DFT results

* Rb2HoBiS4 (No. 10): r2SCAN+rVV10 shifted to the HSE06 gap n(589 nm) nearly ⊥ ab 2.44, refractive index along the b axis at 589 nm 2.67, index of refraction at 589 nm along a principal axis tilted 4° from a 2.68
* Ir (110) [Fm-3m] on a WC (10-10) [P-6m2] substrate, fit 2: r2SCAN+rVV10 ideal work of separation 5.04 J/m^2, smallest cross-interface atomic separation 1.95 angstrom, contact potential difference -0.204 eV
* Ni4Si (I4/m), (310) surface, no spin: r2SCAN WF 4.89 eV
* Ni3Pt4 (No. 146): r2SCAN density ρ 16.7 g cm⁻³
* MgCuH3 (No. 40): r2SCAN atomic volume 9.6 Å³ per atom
* HgRuF6 (P-1): r2SCAN magnitude of the Ru spin magnetic moment with spin-orbit coupling 1.15 μ_B, net μ_spin (SOC) 1.99 μB per formula unit
* MgBeSn2As4 (No. 82), negative charge carriers (e⁻): HSE06 + spin-orbit coupling largest ratio of power factor to scattering time at 300 K with a thermopower of at least 100 μV/K in magnitude 5.4 ×10¹⁰ W/(m K² s), largest ratio of power factor to scattering time at 600 K with a thermopower of at least 100 μV/K in magnitude 17 ×10¹⁰ W/(m K² s)
* Cu2ZnSnS4 (P-42c): r2SCAN (remark: signs depend on the cell's orientation) piezoelectric coefficient d14 3.6 pC/N, piezoelectric coefficient d36 4.6 pC/N
* amorphous Se-Si-Te (25 at.% Si and 15 at.% Te, balance Se): r2SCAN with HSE06's shift (remark: a learned potential made the glass) n(1550 nm) 2.381
* CdAl2SeS3 (No. 1), for T = 600 K: r2SCAN a-axis lattice thermal conductivity 2.9 W m-1 K-1, κ_ph ∥ b 2.8 W m-1 K-1, LTC along the c-axis 3.1 W m-1 K-1
* Hf3Pt2Ag3 (P-62m): HSE06 ΔE_f -0.59 eV/atom
* Rb2CaTa2O7 (No. 139): r2SCAN effective mass of electrons 0.48 m0
* Ni2GaS3 (No. 9): HSE06 calculated VBM–CBM gap 1.33 eV
* NbCrB3 (Amm2), 1 + 1 superlattice: SevenNet-l3i5 (machine-learned potential) atomic volume 9.1 Å³ per atom
* C12N2Br2F8 (P21/c): r2SCAN+rVV10 atomic volume 13.0 Å³ per atom [measured: volume 13.56 Å³/atom (100 K, diffraction)]
* Cu2GeTe3 (010) [Imm2] on a MgSiAs2 (100) [I-42d] substrate: r2SCAN+rVV10 (remark: this method failed a lab check: work of separation) ideal work of separation 0.76 J/m^2
* Sc3CoGa5 (No. 38): r2SCAN per-atom electron population of the occupied Sc(3d) states 1.9, normalized first moment of the occupied Sc 3d projected density of states about E_F -1.87 eV, per-atom electron population of the occupied Co(3d) states 7.9, normalized first moment of the occupied Co 3d projected density of states about E_F -1.77 eV, per-atom electron population of the occupied Ga(4s) states 1.1, normalized first moment of the occupied Ga 4s projected density of states about E_F -6.93 eV
* Fr4TeSe (P4/mmm): r2SCAN+rVV10 effective mass of electrons 0.28 m0
* Li4P2O7 (No. 14): r2SCAN shifted to the HSE06 gap refractive index n (λ → ∞) 1.53, high-frequency dielectric constant 2.34, refractive index n (λ = 589 nm) 1.54, birefringence Δn at long wavelengths 0.014, optical anisotropy Δn (589 nm) 0.014, Abbe number 85
* LiGaW2O8 (No. 13), O-site N (NO), Wyckoff position 4g (0.39, 0.12, 0.91): HSE06 (remark: further charges may be stable) (+2/+3) triple donor level above the valence band 1.31 eV, (+2/+3) triple donor level below the conduction band 3.37 eV, (+1/+2) double donor level above the valence band 1.71 eV, (+1/+2) double donor level below the conduction band 2.97 eV, (0/+1) donor level above the valence band 1.85 eV, (0/+1) donor level below the conduction band 2.83 eV
* K3CeP2S8 (No. 14): r2SCAN+rVV10 site-resolved magnetic moment (Ce) 0.98 μ_B
* Mn2ZnC (No. 160): r2SCAN atomic volume 11.4 Å³ per atom
* CdAsS2Br (No. 12): PBEsol atomic volume 22.7 Å³ per atom
* Pd8Ge2S (C2/m): r2SCAN R at λ = 450 nm 49 %, R at λ = 550 nm 52 %, R at λ = 633 nm 54 %, R at λ = 650 nm 54 %